First-principles data

According to r2SCAN meta-GGA, Pt4Cu3Ga2 [C2/m] has an atomic volume of 13.7 Å^3/atom.

Measurements on UAs2 (P4/nmm) find a volume of 21.15 Å³/atom (diffraction). At the r2SCAN meta-GGA level, orthorhombic uranium diarsenide (UAs<sub>2</sub>) [Pnma] shows an atomic volume of 22.2 Å^3/atom.

According to r2SCAN meta-GGA, tetragonal LiCoGa<sub>5</sub> [P4/mmm] has an atomic volume of 15.1 Å^3/atom.

According to r2SCAN meta-GGA, cubic Co<sub>7</sub>Al [Fm-3m] has an atomic volume of 11.1 Å^3/atom.

At the r2SCAN meta-GGA level, orthorhombic Mg<sub>2</sub>NbRh<sub>2</sub> [Cmmm] shows an atomic volume of 17.5 Å^3/atom.

At the r2SCAN+rVV10 level, TaVGe [P-62m] shows an atomic volume of 15.2 Å^3/atom.

At the vdW-DF-C09 level, rhombohedral La<sub>2</sub>GeCl<sub>2</sub> [R-3m] shows an atomic volume of 29.5 Å^3/atom.

At the PET-OMat-S+D3(BJ) (machine-learned potential) level, cubic Mg<sub>3</sub>NBi [Pm-3m] (pressure: 20 GPa) shows an atomic volume of 14.1 Å^3/atom.

Experimentally, AuCl3 (P21/c) has a volume of 26.81 Å³/atom (diffraction). At the PET-OMATPES (a learned potential that was trained on r2SCAN), at its own relaxed structure and not DFT's level, monoclinic gold(III) chloride (AuCl<sub>3</sub>) [P2<sub>1</sub>/c] shows an atomic volume of 27.6 Å^3/atom.

At the DFT (PBEsol) level, tetragonal Al<sub>8</sub>Ga [I4/mmm] shows an atomic volume of 16.3 Å^3/atom.

According to r2SCAN meta-GGA, rhombohedral scandium(III) sulfide (Sc<sub>2</sub>S<sub>3</sub>) [R-3c] has an atomic volume of 21.2 Å^3/atom.

At the r2SCAN meta-GGA level, hexagonal SrAu<sub>3</sub>Ga [P6<sub>3</sub>/mmc] shows an atomic volume of 22.0 Å^3/atom.

At the SevenNet-l3i5 (machine-learned potential) level, orthorhombic SrCu<sub>3</sub>InO<sub>4</sub> [Ama2] shows an atomic volume of 14.2 Å^3/atom.

According to r2SCAN meta-GGA, monoclinic Mg<sub>3</sub>ZrTi<sub>2</sub>N<sub>6</sub> [C2/m] has an atomic volume of 10.3 Å^3/atom.

According to r2SCAN meta-GGA, orthorhombic FeNi<sub>14</sub>Ir [Amm2] has an atomic volume of 10.9 Å^3/atom.

At the r2SCAN+rVV10 level, C13H10ClNO [P-1] shows an atomic volume of 9.8 Å^3/atom.

At the PBEsol+D3(BJ) level, Li2CaMgI6 [R3] shows an atomic volume of 30.3 Å^3/atom.

According to PET-OMat-S (machine-learned potential), hexagonal Ru<sub>2</sub>N [P6<sub>3</sub>/mmc] has an atomic volume of 11.2 Å^3/atom.

According to r2SCAN meta-GGA, monoclinic BaMg<sub>3</sub>Zn<sub>2</sub> [C2/m] has an atomic volume of 25.7 Å^3/atom.

According to r2SCAN+U, a random mixed crystal of SrCo<sub>0.25</sub>Mo<sub>0.75</sub>O<sub>3</sub> [P4/mmm] (remark: The cell didn't keep the structure that is given, since the atoms of one kind of site moved 0.19 Å together, so its values are those of a distorted form; One of its two starts of the spins gave no result, and may have been far lower, so its energies are only upper limits) has an atomic volume of 12.7 Å^3/atom.

At the r2SCAN+rVV10 level, CaIn6Bi2 [C2/m] shows an atomic volume of 28.6 Å^3/atom.

At the HSE06 hybrid DFT level, tetragonal MgAg<sub>2</sub>SiSe<sub>4</sub> [I-42m] shows an atomic volume of 23.3 Å^3/atom.

According to HSEsol, tetragonal La<sub>3</sub>FeSb [P4mm] has an atomic volume of 27.7 Å^3/atom.

At the PET-OMat-S (machine-learned potential) level, orthorhombic ZnGaNO [Pca2<sub>1</sub>] shows an atomic volume of 12.1 Å^3/atom.